Computed values

At the r2SCAN level, YMoN3 (Pmc21) (at 600 K) shows a cubic forces at classical thermal displacements percent of harmonic of 18, a four phonon percent of heat carrying phonons scattering of 13 and a tunnelling percent of conductivity of 14.

At the r2SCAN+rVV10 shifted to the HSE06 gap level, Cs2Cu2Sb2Se5 (P-1) shows a refractive index at 589 nm (nearly perpendicular to the ac plane) of 2.67, a refractive index at 589 nm (along c) of 3.17 and a refractive index at 589 nm (at 4° from a) of 3.57.

At the r2SCAN+U level, KMn₂O₄ (P-1) shows a Neel temperature of 61 K, a mean field temperature of 188 K, a Curie Weiss temperature of -20 K, a magnon bandwidth of 40 meV and a fastest magnon speed of 3.4 km/s.

According to r2SCAN, Sc₃NiPt₂ (P4/mmm) has a unscreened plasma energy of free electrons of 6.73 eV, a least unscreened plasma energy over polarisations of 6.52 eV, a lowest plasmon of 12.35 eV, a plasmonic quality −ε1/ε2 at 633 nm of 0.71, a sunlight absorbed by an opaque piece of 37 % and a daylight through a 10 nm film of 53 %.

According to SevenNet-0 (machine-learned potential), Ti₃Nb₃Ge₂Si (P-62m) (remark: without LO-TO splitting) has a highest zone-center phonon frequency of 392 cm⁻¹.

At the HSE06+SOC level, CdZnTeSe (Cc) shows a undoped conductivity over relaxation time (best conducting, 900 K) of 0.00019 ×10¹⁸ per Ω m s, a undoped conductivity over relaxation time (second, 900 K) of 0.00017 ×10¹⁸ per Ω m s and a undoped conductivity over relaxation time (third, 900 K) of 0.00017 ×10¹⁸ per Ω m s.

According to r2SCAN, BaCaAg₂In₂ (P-3m1) has a shear modulus of 12.5 GPa, a Young's modulus of 34.0 GPa, a Poisson ratio of 0.36, a density of 6.03 g/cm³, a hydrostatic bulk modulus of 37.6 GPa and a universal anisotropy index of 1.4.

At the r2SCAN level, WC-type zirconium monotelluride shows a density of 7.49 g/cm³, an energy above competing phases of -26 meV/atom, a cohesive energy of 5.02 eV/atom and a states at Fermi level of 0.12 per eV per atom.

According to r2SCAN, ZnO (P42/mmc) has a density of states within about 0.2 eV of the Fermi level of 0.029 states/eV per atom.

According to PBEsol+DMFT, a Be_Si center in Fe₅B₂Si (I4/mcm) (1 out of 4) has a largest lasting moment of a d shell in the paramagnet of 1.184 μB and a largest instantaneous moment of a d shell of 2.040 μB.

According to PET-OMat-S+D3(BJ) (machine-learned potential), C₅H₁₂Cl₂N₄OZn (P-1) (external pressure of 3 GPa) has a volume of 9 Å³ per atom. Measurements on C5H12Cl2N4OZn (P-1) at ambient pressure find a volume of 11.14 Å³/atom (100 K, diffraction).

At the HISS level, CrV₃P₄ (Pm) shows a density of states within about 0.2 eV of the Fermi level of 0.364 states/eV per atom.

According to r2SCAN, CaMg₉Au₃ (C2/m) has an absorption of a small sphere in water (400 to 700 nm) of 18 μm²/μm³ and an absorption of a small sphere in water (700 to 1350 nm) of 2.7 μm²/μm³.

At the r2SCAN level, YNi₃As₂ (P-3m1) shows a formation energy of -0.7 eV per atom.

At the r2SCAN level, TlCr3S5 (C2/m) shows an electron density of states mass of 2.9 m_e, an effective density of conduction states at 300 K of 1.3e+20 per cm³, a distance to the next conduction band of its spin of 0.17 eV, a distance to the conduction bottom of the other spin of 0.07 eV, a hole mass of 1.3 m_e and a hole density of states mass of 0.85 m_e.

According to r2SCAN+SOC, holes in PrBO3 (Pnma) has a Seebeck coefficient at 900 K (doping 1e+18 per cm³) of 768 μV/K, a Seebeck coefficient at 900 K (doping 1e+19 per cm³) of 569 μV/K, a Seebeck coefficient at 900 K (doping 1e+20 per cm³) of 372 μV/K and a Seebeck coefficient at 900 K (doping 1e+21 per cm³) of 180 μV/K.

According to r2SCAN, AlBNAs (Pmm2) has a lowest optical phonon at the zone centre (negative if imaginary) of 193.8 cm⁻¹.

At the PET-OMAD-S (machine-learned potential) level, potassium hexabromoplatinate (K₂PtBr₆) (P4/mnc) (+1.5% (001) biaxial strain) shows a volume of 30 Å³ per atom. As measured, unstrained K2PtBr6 (Fm-3m) has a volume of 30.80 Å³/atom (diffraction).

At the r2SCAN level, CaGeSeO₆ (P-31c) (temp. 600 K) shows a cubic forces at classical thermal displacements percent of harmonic of 16, a four phonon percent of heat carrying phonons scattering of 6 and a tunnelling percent of conductivity of 8.

At the vdW-DF-cx level, CSi₅ (R32) (+0.5% (0001) biaxial strain) shows a theoretical band gap of 0.2 eV.

At the r2SCAN+rVV10 shifted to the HSE06 gap level, C₈H₂₀ClCrNO₃ (C2) shows a refractive index at 589 nm (nearly perpendicular to the bc plane) of 1.69, a refractive index at 589 nm (at 3° from c) of 1.75 and a refractive index at 589 nm (along b) of 1.75.

According to r2SCAN, Cs₃NdNb₂O₈ (P-3m1) has a nearest neighbours (Nb–O) of 1.79 Å, a nearest neighbours (Nd–O) of 2.38 Å and a nearest neighbours (Cs–O) of 2.84 Å.

At the PBEsol level, HgPb₄SSe₄ (R3m) shows a volume of 35 Å³ per atom.

At the r2SCAN with HSE06 band edges level, V on Cu's site in Cu3PS4 (Pmn21) (site 2a at 0 0.15 0, in the growth that favours it most) shows a formation energy with Fermi level in mid gap of 2.49 eV.

According to r2SCAN, KCrHfS₄ (Pm) has a cohesive energy with spin-orbit coupling of 4.70 eV/atom.

According to a Pourbaix diagram (r2SCAN+rVV10, with tabulated energies of ions and oxides), Mg₇Hg₈TcSe₈S₈ (R3m) (pH: 7) has a driving force to decompose in water at pH 7 and 1.23 V of 3.54 eV per atom, a share of its atoms other than O and H that dissolve or leave as gas at pH 7 and 1.23 V of 100 % and a volume of the solids with oxygen that it turns into at pH 7 and 1.23 V, over its own of 0.0.

According to r2SCAN, the (10-11) Sc₄IrZnGa₂ surface (R-3m) (Zn-terminated, with Sc beneath) has a work function of 3.9 eV.

According to r2SCAN+U, Ni₂Mn₃Fe(PO₄)₆ (P1) has a shear modulus of 41.8 GPa, a Young's modulus of 115 GPa, a Poisson ratio of 0.37, a density of 3.61 g/cm³, a hydrostatic bulk modulus of 149 GPa and a universal anisotropy index of 4.3.

At the r2SCAN+rVV10 level, AuIn2Te (R-3m) shows a states at Fermi level with spin-orbit coupling of 0.38 per eV per atom.

According to r2SCAN, Y₃Ir₂Ge₄ (C2/m) has a volume of 20 Å³ per atom.

According to r2SCAN+rVV10, the single-layer MoTe₂/Sb(0001) interface has a unrelaxed work of separation of 0.263 J/m², a spacing of 3.651 Å, a work function of the contact of 4.137 eV and a change of vacuum level on adding the sheet of -0.088 eV.

At the r2SCAN+U level, BaV₃O₈ (P-1) (temp. 300 K) shows a frequency below which heat is carried in 100 nm grains (50%) of 63 cm-1 and a frequency below which heat is carried in 100 nm grains (90%) of 343 cm-1.